| compound | symmetry | case | method | remark | result | experiment |
|---|---|---|---|---|---|---|
| BeZnHg3Te5 | #6 | - | HSE06 hybrid DFT | - | calculated smallest direct gap 0.785 eV | - |
| CsZn4P2As | #123 | - | GGA-PBEsol | doubtful: the gap is so narrow that the bands may be crossed or inverted | calculated smallest direct gap 0.105 eV | - |
| NaNbO2 | R3m | - | HSE06 hybrid DFT | - | calculated smallest direct gap 2.470 eV | - |
| PbZn4SeTe4 | #160 | - | r2SCANh | - | calculated smallest direct gap 1.545 eV | - |
| Sr2AgO2I | #166 | cell parameters taken from Sr2AgO2Br | HSE06 hybrid DFT | - | calculated smallest direct gap 4.155 eV; direction-averaged hole mass mh (harmonic mean) 0.622 m_e; median optical transition energy 8.510 eV | - |
| Ba2BiNbO6 | P-1 | - | GGA-PBEsol | - | calculated smallest direct gap 2.041 eV | Ba2BiNbO6 (double perovskite, R-3): smallest direct gap 3.24 eV (film, UV-vis transmission and reflection) |
| CdAlSbSe | R3m | - | HSE06 hybrid DFT | - | calculated smallest direct gap 1.236 eV; direction-averaged hole mass mh (harmonic mean) 0.215 m_e | - |
| CaTlO6I | P312 | on the lattice of BaTlO6I | PBEsol+D3(BJ) | - | calculated smallest direct gap 1.495 eV | - |
| SrYSe2F | #129 | (101) slab, 7.8 Å slab | HSE06 hybrid DFT | - | calculated smallest direct gap 2.175 eV | - |
| YRhTe | #216 | (111) biaxial strain, ε = -0.8% | r2SCAN0 | - | calculated smallest direct gap 1.750 eV | - |
| CaZrN2 | #166 | - | LC-ωPBE | - | calculated smallest direct gap 7.275 eV | - |
| thortveitite-type Sc2Ge2O7 | C2/m | at 6 GPa | DFT-LDA | - | calculated smallest direct gap 4.657 eV | - |
| B1 YN | - | - | M08-HX | - | calculated smallest direct gap 3.932 eV | smallest direct gap 1.45 eV (powder, optical absorption edge) |
| NaAlS2 | #160 | - | GGA-PBEsol | - | calculated smallest direct gap 2.936 eV | - |
| In4GaN5 | #87 | - | LAK | - | calculated smallest direct gap 1.864 eV | Ga0.2In0.8N (alloy, P63mc): band gap 0.98 eV (film, 10 K, photoluminescence) |
| Sc2Br4ICl | #8 | - | DD-r2SCANH | - | calculated smallest direct gap 5.124 eV | - |
| SrLa2ZrO6 | #148 | - | LAK | - | calculated smallest direct gap 4.852 eV | - |
| C12H16NiO2S8 | P-1 | at 2 GPa | r2SCAN+D3(BJ) | - | calculated smallest direct gap 0.585 eV | - |
| PoGa2S4 | #87 | (001) biaxial strain, ε = +2.4% | RS-DDH | - | calculated smallest direct gap 2.914 eV | - |
| In4GaP5 | #82 | [100] axis strained by -4.5%, remaining dimensions unchanged | HSE06 hybrid DFT | - | calculated smallest direct gap 1.674 eV; energy difference ΔE with respect to the unstrained lattice 18.75 meV per atom; uniaxial stress σ (positive in tension) -5.548 GPa | unstrained Ga0.2In0.8P (alloy, F-43m): band gap 1.54 eV (single crystal, 300 K, direct, absorption) |
| CdSe | #136 | - | HSE06 hybrid DFT | - | calculated smallest direct gap 1.651 eV | CdSe (hexagonal, P63mc): band gap 1.75 eV |
| As2Se3 | #62 | cell parameters taken from As2S3 | rev-vdW-DF2 | - | calculated smallest direct gap 0.747 eV | unstrained As2Se3 (phase not stated): smallest direct gap 2.0 eV (single crystal, 300 K, optical absorption) |
| Sc5Ga3N8 | #47 | cell parameters taken from Sc5In3N8 | mBJ | - | calculated smallest direct gap 1.765 eV | - |
| Y3GaO6 | #36 | pressurized to 10 GPa | r2SCAN meta-GGA | - | calculated smallest direct gap 4.691 eV | Y3GaO6 (Cmc21) at ambient pressure: band gap 5.49 eV (powder, UV-visible absorption) |